Calculations on the (0001) Tl surface [P63/mmc] (5.6 Å film) with DFT (PBEsol) yield a workfunction of 3.81 eV. Measurements on Tl (P63/mmc) find a work function of 3.84 eV (compiled value for the polycrystalline element). Calculations on the (100) FeNiB2 surface [Pmn21] (7.7 Å film) with DFT (PBE) (remark: doubtful) yield a workfunction of 5.08 eV. With r2SCAN meta-GGA, we obtain for the (111) surface of PdSe2 [Pa-3] (3.7 Å film) a workfunction of 5.27 eV. When PdSe2 (puckered pentagonal layered, Pbca) is measured, the work function is 4.88 eV (film, 20 layers, Kelvin probe force microscopy). With DFT (PBE), we obtain for the (10-10) surface plane of breithauptite (NiSb) (6.9 Å film) a workfunction of 4.62 eV. Calculations on the (0001) KHf2N3 surface [P-3m1] with r²SCAN+rVV10 yield a workfunction of 1.83 eV. With DFT (PBEsol), we obtain for the (110) RuNi surface [P4/mmm] (5.4 Å film) a workfunction of 4.93 eV. Calculations on the (101) Zr2Si surface [I4/mcm] (8.2 Å film) with DFT-LDA yield a workfunction of 3.15 eV. With r2SCAN meta-GGA, we obtain for the (001) LiMo2Ni7 surface [C2/m] (no spin) a workfunction of 2.71 eV. Calculations on the (001) MgCuAl2 surface [Cmcm] (10.7 Å film) with DFT (PBE) yield a workfunction of 4.20 eV. With DFT (PBE), we obtain for the (101) surface of B19 WIr [Pmma] a workfunction of 4.55 eV. With DFT (PBE), we obtain for the (110) surface of AgSe [F-43m] (6.3 Å film) a workfunction of 5.71 eV. Calculations on the (100) surface of Y2MgGa2 [P4/mbm] with DFT (PBE) yield a workfunction of 3.64 eV.